Simulation summary

Q: What does PBEsol, harmonic, at constant volume give for YTa₃N₆ [P2₁/m, monoclinic]?
A: The constant-volume heat capacity at 298 K (PBEsol, harmonic approximation) is 184 J/(mol K).

Task: estimate the r²SCAN result for SrCuN [P42/mmc].
Answer: energy above the convex hull 28 meV atom⁻¹, cohesive energy of the solid 4.01 eV atom⁻¹, electronic DOS g(EF) 0.02 per eV per atom, Sommerfeld constant without mass enhancement 0.15 mJ/(mol K²) and ρ 5.28 g/cc

Task: estimate the r²SCAN result for the Ni₃In₇ phase.
Answer: (V_compound − V_elements)/V_elements -10.2 %, enthalpy of formation -176 kJ/mol and energy relative to competing phases -15 kJ/mol

Q: What does PBEsol+DMFT give for Mo₂TiSe₆ [P3̄1m, trigonal]?
A: The Sommerfeld coefficient γ is 10.971 mJ/(mol K²).

Q: What does r²SCAN give for Ta2FeRh [P4/mmm]?
A: The energy above the convex hull is 105 meV atom⁻¹, the cohesive energy of the solid is 6.72 eV atom⁻¹, the electronic DOS g(EF) is 1.01 per eV per atom, the Sommerfeld constant without mass enhancement is 9.52 mJ/(mol K²), the ρ is 14.3 g/cc and the SOC-corrected formation energy is -0.223 eV atom⁻¹.

Q: What does r2SCAN+rVV10 give for amorphous Al₂₆.₄Si₈.₃Ti₃O₆₂.₃ (remark: a learned potential made the glass)?
A: The phonon contribution to the entropy at 300 K is 1.62 k_B per atom and the zero-point vibrational energy is 93.1 meV atom⁻¹.

Q: What does PBEsol+DMFT give for the (001) surface of Sc2TaNbGe2 [P-4m2] (7.4 Å film)?
A: The Sommerfeld coefficient γ is 15.252 mJ/(mol K²).

Q: What does r²SCAN give for Zr₄Rh₃Pd [Pm, monoclinic]?
A: The energy above the convex hull is 1 meV atom⁻¹, the cohesive energy of the solid is 6.22 eV atom⁻¹, the electronic DOS g(EF) is 0.81 per eV per atom, the Sommerfeld constant without mass enhancement is 15.36 mJ/(mol K²) and the ρ is 8.84 g/cc.

Q: What does r²SCAN give for AcAmB₁₂ [P4/mmm, tetragonal]?
A: The energy above the convex hull is 0.0 meV atom⁻¹, the cohesive energy of the solid is 6.28 eV atom⁻¹, the electronic DOS g(EF) is 0.09 per eV per atom, the Sommerfeld constant without mass enhancement is 2.9 mJ/(mol K²), the ρ is 6.85 g/cc and the SOC-corrected formation energy is -0.551 eV atom⁻¹.

Task: estimate the r²SCAN result for Ta₂NbRh [Ama2, orthorhombic].
Answer: energy above the convex hull 0.0 meV atom⁻¹, cohesive energy of the solid 7.30 eV atom⁻¹, electronic DOS g(EF) 0.42 per eV per atom, Sommerfeld constant without mass enhancement 4.00 mJ/(mol K²), ρ 13.62 g/cc and SOC-corrected formation energy -0.352 eV atom⁻¹

Task: estimate the r²SCAN result for Cr2Rh5Ge [Pbam].
Answer: energy above the convex hull 7 meV atom⁻¹, cohesive energy of the solid 5.05 eV atom⁻¹, electronic DOS g(EF) 0.81 per eV per atom, Sommerfeld constant without mass enhancement 15.36 mJ/(mol K²) and ρ 10.52 g/cc

Q: What does PBEsol+DMFT give for MoCo₃NiSi₇ [Pmm2, orthorhombic]?
A: The Sommerfeld coefficient γ is 8.28 mJ/(mol K²).

Q: What does PBEsol+DMFT give for LiMoPO [Pmma] (on the lattice of LiMnPO)?
A: The Sommerfeld coefficient γ is 13.668 mJ/(mol K²).

Task: estimate the r2SCAN+rVV10 result for Ba₆SbP₃ [P2₁/m, monoclinic].
Answer: phonon contribution to the entropy (T = 50 K) 88 J/(mol K), phonon contribution to the entropy (T = 100 K) 204 J/(mol K), phonon contribution to the entropy (T = 200 K) 356 J/(mol K), phonon contribution to the entropy (T = 298 K) 451 J/(mol K), phonon contribution to the entropy (T = 600 K) 623 J/(mol K) and phonon contribution to the entropy (T = 1000 K) 750 J/(mol K)

Q: What does r²SCAN give for Ca₂Mg₃Au₄ [P2₁/c, monoclinic]?
A: The energy above the convex hull is 0.0 meV atom⁻¹, the cohesive energy of the solid is 3.26 eV atom⁻¹, the electronic DOS g(EF) is 0.39 per eV per atom, the Sommerfeld constant without mass enhancement is 8.19 mJ/(mol K²), the ρ is 8.09 g/cc and the SOC-corrected formation energy is -0.714 eV atom⁻¹.

Task: estimate the r²SCAN result for La₆Au₅Ge [Immm, orthorhombic].
Answer: energy above the convex hull 75 meV atom⁻¹, cohesive energy of the solid 4.56 eV atom⁻¹, electronic DOS g(EF) 0.73 per eV per atom, Sommerfeld constant without mass enhancement 20.8 mJ/(mol K²), ρ 9.76 g/cc and SOC-corrected formation energy -0.853 eV atom⁻¹

Q: What does r2SCAN+rVV10 give for FeNb₄Te₄ [Pbam, orthorhombic]?
A: The energy above the convex hull is 0.0 meV atom⁻¹, the cohesive energy of the solid is 5.13 eV atom⁻¹, the electronic DOS g(EF) is 0.44 per eV per atom, the Sommerfeld constant without mass enhancement is 9.45 mJ/(mol K²), the ρ is 6.65 g/cc and the SOC-corrected formation energy is -0.459 eV atom⁻¹.

Q: What does r²SCAN give for LiLa2RuO6 [P21/c]?
A: The heat capacity Cv at 50 K is 34 J/(mol K), the heat capacity Cv at 100 K is 86 J/(mol K), the heat capacity Cv at 200 K is 162 J/(mol K), the heat capacity Cv at 298 K is 199 J/(mol K), the heat capacity Cv at 600 K is 234 J/(mol K) and the heat capacity Cv at 1000 K is 244 J/(mol K).

Q: What does r²SCAN give for Ag₄Au₃Zn [C2/m, monoclinic]?
A: The energy above the convex hull is 47 meV atom⁻¹, the cohesive energy of the solid is 2.97 eV atom⁻¹, the electronic DOS g(EF) is 0.26 per eV per atom, the Sommerfeld constant without mass enhancement is 4.96 mJ/(mol K²), the ρ is 13.3 g/cc and the SOC-corrected formation energy is -0.065 eV atom⁻¹.

Q: What does PBEsol+DMFT give for CaRhGeSi₂ [I4mm, tetragonal]?
A: The Sommerfeld coefficient γ is 4.570 mJ/(mol K²).

Q: What does PBEsol+DMFT give for VSe₂ [R3m, rhombohedral]?
A: The Sommerfeld coefficient γ is 11.679 mJ/(mol K²).

Task: estimate the r²SCAN result for ZnIn₄ [I4/mmm, tetragonal].
Answer: cohesive energy of the solid 2.16 eV atom⁻¹, electronic DOS g(EF) 0.39 per eV per atom, Sommerfeld constant without mass enhancement 4.55 mJ/(mol K²) and ρ 7.29 g/cc

Q: What does r²SCAN give for hcp K [P6₃/mmc, hexagonal]?
A: The lowest optical-branch frequency at the BZ center (negative for an imaginary mode) is 29.47 cm⁻¹, the average linear CTE at 300 K is 51.41 ×10⁻⁶ K⁻¹, the in-plane (⊥ c) coefficient of linear thermal expansion at 300 K is 42.75 ×10⁻⁶ K⁻¹, the CTE ∥ c at 300 K is 68.75 ×10⁻⁶ K⁻¹, the Gruneisen gamma at 300 K is 0.983 and the isobaric heat capacity at 300 K is 26.47 J/(mol K).
In experiments on K (A2 (bcc), Im-3m), the linear thermal expansion coefficient is 84 10⁻⁶/K (273 to 323 K). In experiments on K (Im-3m), the linear thermal expansion coefficient is 83 10⁻⁶/K (295 K), the linear thermal expansion coefficient is 85 10⁻⁶/K (polycrystal, 273 to 323 K) and the heat capacity is 29 J/(mol K) (273 K). In experiments on K (bcc, Im-3m), the Grüneisen parameter is 1.3.

Q: What does first-order quasi-harmonic phonons in HSE06 (with r2SCAN's k-mesh correction) give for Y₂ZrO₅ [Pnma, orthorhombic]?
A: The αL (directional avg., 300 K, HSE06) is 8.7 ×10⁻⁶ K⁻¹, the average linear CTE (300–1000 K, HSE06) is 9.9 ×10⁻⁶ K⁻¹, the average Grüneisen parameter at 300 K (HSE06) is 1.70, the rate of pressure rise with temperature at constant volume (HSE06, 300 K) is 4.69 MPa/K, the HSE06-calculated bulk modulus in the Reuss approximation at T = 300 K is 176.4 GPa and the constant-pressure heat capacity Cp at 300 K (HSE06) is 159.2 J/(mol K).

Task: estimate the r²SCAN result for Zn4Ga4Al3 [P-1].
Answer: energy above the convex hull 78 meV atom⁻¹, cohesive energy of the solid 2.47 eV atom⁻¹, electronic DOS g(EF) 0.32 per eV per atom, Sommerfeld constant without mass enhancement 8.5 mJ/(mol K²) and ρ 5.68 g/cc

Q: What does r²SCAN give for LuCo₂Ge₂ [I4/mmm, tetragonal]?
A: The energy above the convex hull is 0.0 meV atom⁻¹, the cohesive energy of the solid is 4.81 eV atom⁻¹, the electronic DOS g(EF) is 0.35 per eV per atom, the Sommerfeld constant without mass enhancement is 4.10 mJ/(mol K²) and the ρ is 9.61 g/cc.

Q: What does r²SCAN give for RbCuCrTeSeS [P2₁/m, monoclinic]?
A: The energy above the convex hull is 31 meV atom⁻¹, the cohesive energy of the solid is 3.47 eV atom⁻¹, the electronic DOS g(EF) is 0.26 per eV per atom, the Sommerfeld constant without mass enhancement is 3.66 mJ/(mol K²), the ρ is 4.93 g/cc and the SOC-corrected formation energy is -0.818 eV atom⁻¹.

Q: What does PBEsol+DMFT give for Co3PtCu [R3m]?
A: The Sommerfeld coefficient γ is 105.60 mJ/(mol K²).

Task: estimate the r²SCAN result for AgGaAl₂ [C2/c, monoclinic].
Answer: energy above the convex hull 73 meV atom⁻¹, cohesive energy of the solid 3.17 eV atom⁻¹, electronic DOS g(EF) 0.33 per eV per atom, Sommerfeld constant without mass enhancement 3.12 mJ/(mol K²) and ρ 5.79 g/cc

Q: What does r²SCAN give for wurtz-stannite Cu₂MgSiS₄?
A: The phonon contribution to the entropy (T = 50 K) is 21.6 J/(mol K), the phonon contribution to the entropy (T = 100 K) is 67.2 J/(mol K), the phonon contribution to the entropy (T = 200 K) is 152.8 J/(mol K), the phonon contribution to the entropy (T = 298 K) is 217.6 J/(mol K), the phonon contribution to the entropy (T = 600 K) is 347.2 J/(mol K) and the phonon contribution to the entropy (T = 1000 K) is 446.4 J/(mol K).

Task: estimate the r²SCAN result for V3C2P [P63/mmc].
Answer: energy above the convex hull 60 meV atom⁻¹, cohesive energy of the solid 6.10 eV atom⁻¹, electronic DOS g(EF) 0.67 per eV per atom, Sommerfeld constant without mass enhancement 9.54 mJ/(mol K²) and ρ 5.58 g/cc

Q: What does PBEsol+DMFT give for the (100) surface of Zr4NiS8 [C2/m] (4.2 Å film)?
A: The Sommerfeld coefficient γ is 16.55 mJ/(mol K²).